Simulation summary

Calculations on B₂AlAsSb₂(112̄0) (P3m1, no. 156) (7.6 Å film) with HSE06+D3(BJ) yield a computed minimum direct band gap of 1.329 eV.
Calculations on RbLaS₂ (R3̄m, no. 166) with HSE06 yield a computed minimum direct band gap of 3.604 eV.
Calculations on B1 KBr (at 1.5 GPa) with HSE06@PBE yield a computed minimum direct band gap of 5.821 eV. When KBr (NaCl structure, Fm-3m) at ambient pressure is measured, the band gap is 7.5 eV (approximate value).
With PBE0@PBE, we obtain for Ga₂AlN₃ (P3m1, no. 156) (+3% biaxial strain in the (0001) plane, other dimensions held) a computed minimum direct band gap of 3.783 eV. As measured, Ga2AlN3 (alloy, P63mc) has a band gap of 4.09 eV (film, photoluminescence peak).